Calculated properties

## Cr3 Pd2, (110) thin film, thickness ≈ 8 Å
DFT-PBEsol results
density of states within about 0.2 eV of the Fermi level: 0.934 states/eV per atom

## P2 Sc1 Ti1 [R-3m]
BEEF-vdW results
density of states within about 0.2 eV of the Fermi level: 0.543 states/eV per atom
mean Fermi velocity: 4.113 10⁵ m/s

## Au2 Cu1 Sn1 [R3m], -1.5% biaxial strain parallel to (10-10)
DFT-PBEsol results
density of states within about 0.2 eV of the Fermi level: 0.345 states/eV per atom
mean Fermi velocity: 9.464 10⁵ m/s
mean in-plane stress, positive in tension: -0.331 GPa

## La1 Mn1 Si1 [P4/nmm]
DFT-HSE06 results
density of states within about 0.2 eV of the Fermi level: 0.307 states/eV per atom
spin polarisation near the Fermi level: -75.11 %
largest spin moment on one atom: 4.365 μB
lab value: ordered moment 3.27 μB (powder, for Mn, 1.4 K, neutron diffraction)